Calculated properties

At the PBEsol+DMFT level, RbCo2Se2 (I4/mmm, No. 139) shows an electronic heat capacity coefficient γ of 34.810 mJ/(mol K²).
According to PBEsol+DMFT, Co3CuAl4 (P2/m) (+2.4% uniaxial strain along [001]) has an electronic heat capacity coefficient γ of 14.808 mJ/(mol K²).
According to PBEsol+DMFT, Zr4VMo5Ir2 (Amm2, No. 38) has an electronic heat capacity coefficient γ of 26.68 mJ/(mol K²).
At the PBEsol+DMFT level, Rh4Co (C2/m, No. 12) shows an electronic heat capacity coefficient γ of 31.525 mJ/(mol K²).
At the PBEsol+DMFT level, Rh5Co (P4/mmm, No. 123) (at a pressure of 6 GPa) shows an electronic heat capacity coefficient γ of 34.290 mJ/(mol K²).
At the PBEsol+DMFT level, the (11-20) surface of YNi2Ga (R-3m) (12.3 Å film) shows an electronic heat capacity coefficient γ of 7.472 mJ/(mol K²).
At the PBEsol+DMFT level, MgRuPdIn (F-43m, No. 216) shows an electronic heat capacity coefficient γ of 5.320 mJ/(mol K²).
According to PBEsol+DMFT, Nb10SnPb (C2/m, No. 12) (under uniaxial strain of -1.5% in the [100] direction) has an electronic heat capacity coefficient γ of 28.33 mJ/(mol K²).
Measurements on SrNi2As2 (I4/mmm) find a Sommerfeld coefficient of 8.7 mJ/(mol K²) (from 0.7 to 3 K, from the heat capacity, on a single crystal). According to PBEsol+DMFT, SrNi2As2 (I4/mmm, No. 139) has an electronic heat capacity coefficient γ of 6.885 mJ/(mol K²).
At the PBEsol+DMFT level, Mg4PtRh (Cmmm) shows an electronic heat capacity coefficient γ of 4.194 mJ/(mol K²).
According to PBEsol+DMFT, the (110) face of RuPt2Ni2Al5 (P4mm, No. 99) (4.2 Å slab) has an electronic heat capacity coefficient γ of 15.66 mJ/(mol K²).
At the PBEsol+DMFT level, Sr2TiGaN (P4/mmm, No. 123) shows an electronic heat capacity coefficient γ of 50.60 mJ/(mol K²).